{"compound": "SrLaAlGeO6", "space_group": "F-43m", "method": "DFT (r2SCAN)", "cell volume per atom [Å³/atom]": 11}
{"compound": "CdMgS₂", "space_group": "P4̄m2", "method": "DFT (r2SCAN)", "electron Fröhlich coupling constant": 0.790, "electron polaron stabilization energy [meV]": 33, "conduction-band polaron mass [m₀]": 0.28, "α_h": 1.72, "hole polaron stabilization energy [meV]": 74, "average LO phonon energy [meV]": 42}
{"compound": "MoNb₂Ti(110) surface", "space_group": "Fm3̄m", "system": "thickness t = 11.3 Å", "method": "DFT (PBEsol)", "calculated bandgap energy [eV]": 0.0}
{"compound": "Janus SnSeS", "space_group": "P3m1", "method": "DFT (r2SCAN)", "n_o": 2.959, "refractive index for light polarized along the c axis": 2.487}
{"compound": "Mg(H₂PO₄)₂·4H₂O", "space_group": "P1̄", "method": "hybrid DFT (HSE06)", "calculated bandgap energy [eV]": 7.6}
{"compound": "In₄AuS₃", "space_group": "Pmmn", "method": "r²SCAN+rVV10", "average Au Bader charge [e]": -0.84, "average In Bader charge [e]": 0.97, "average S Bader charge [e]": -1.01}
{"compound": "Rb2PuF7", "space_group": "C2/c", "method": "r²SCAN shifted to the HSE06 gap", "refractive index n (λ → ∞)": 1.64, "ion-clamped dielectric constant": 2.71, "index of refraction n for 589 nm light": 1.68, "Δn(λ → ∞)": 0.073, "optical birefringence at 589 nm": 0.084, "V_d": 21}
{"compound": "Cs2Mn3CrF12", "space_group": "R-3m", "method": "r²SCAN+U", "minimum chromium–fluorine bond distance d_min [Å]": 1.91, "minimum manganese–fluorine bond distance d_min [Å]": 2.00, "minimum cesium–fluorine bond distance d_min [Å]": 3.24}
{"compound": "C₉H₁₆O₄", "space_group": "P1̄", "method": "r²SCAN + SOC", "spin-orbit-induced spin splitting in the valence band [meV]": 0.00, "valence-band spin-splitting strength α_v [eV Å]": 0.00, "spin splitting of the conduction band [meV]": 0.00, "spin-splitting parameter α of the conduction band [eV Å]": 0.00}
{"compound": "SnAg₃", "space_group": "Pmm2", "method": "DFT (r2SCAN)", "density of states at the Fermi energy [per eV per atom]": 0.30}
{"compound": "monoclinic AgO", "method": "hybrid DFT (HSE06)", "calculated minimum direct energy gap [eV]": 1.09, "calculated band gap with SOC [eV]": 0.87, "expt.": "band gap 1.1 eV (upper end of a quoted experimental range)"}
{"compound": "Ag₂RhLa", "space_group": "I4/mmm", "method": "DFT (r2SCAN)", "free-carrier plasma frequency [eV]": 3.78, "square root of the mean-square Fermi velocity [×10⁵ m/s]": 7.31, "resistivity–mean free path product (ρλ) [×10⁻¹⁶ Ω m²]": 25.7, "plasma frequency along the direction where it is lowest [eV]": 3.77, "max. plasma freq. [eV]": 3.78, "ρλ product along the best axis [×10⁻¹⁶ Ω m²]": 25.3}
{"compound": "PaPbCl₆", "space_group": "C2/m", "method": "r²SCAN+rVV10", "conduction-band effective mass along the [101̄] axis [m₀]": 0.71, "conduction-band effective mass along the [101] axis [m₀]": 5.5, "effective electron mass in the b direction [m₀]": 31}
{"compound": "PdNbHf₂", "space_group": "P4/mmm", "method": "DFT (r2SCAN)", "density of states at the Fermi energy [per eV per atom]": 0.81}
{"compound": "CdCu₂SiSeS₃", "space_group": "Cm", "method": "r²SCAN + SOC", "remark": "The undoped crystal's own electrons and holes change the coefficient by 10 μV/K or more up to 10¹⁸ per cm³ at 900 K, and the second set's often at heavier doping and lower temperature too. Those values hang on the gap, and on giving electrons and holes the same relaxation time. r2SCAN usually makes a gap too narrow. HSE06 gives these bands a gap of 2.08 eV", "n_i(900 K) [cm^-3]": 3.6e+16}
{"compound": "NdS₃O₁₁H", "space_group": "P2₁/c", "method": "DFT (r2SCAN)", "formation energy per atom [eV per atom]": -1.8}